DFT results

r2SCAN run on Ir1 Pt1 Si1 (P4/nmm), lattice fixed to that of PtNiSi finished: near-Fermi-level density of states (DOS, window half-width ≈ 0.2 eV) = 0.389 states/eV per atom, isotropically averaged Drude plasma energy = 5.612 eV, ω_p (basal plane) = 6.007 eV, intraband plasma frequency ω_p (E ∥ c) = 4.722 eV, bulk resistivity × MFP, directional mean = 10.44 10⁻¹⁶ Ω m², product of resistivity and electron mean free path in the ab plane = 9.162 10⁻¹⁶ Ω m²
r2SCAN+rVV10 run on cubic BAs (F-43m) finished: cell volume per atom = 13.6 Å3/atom [expt.: volume 13.63 Å³/atom (diffraction)]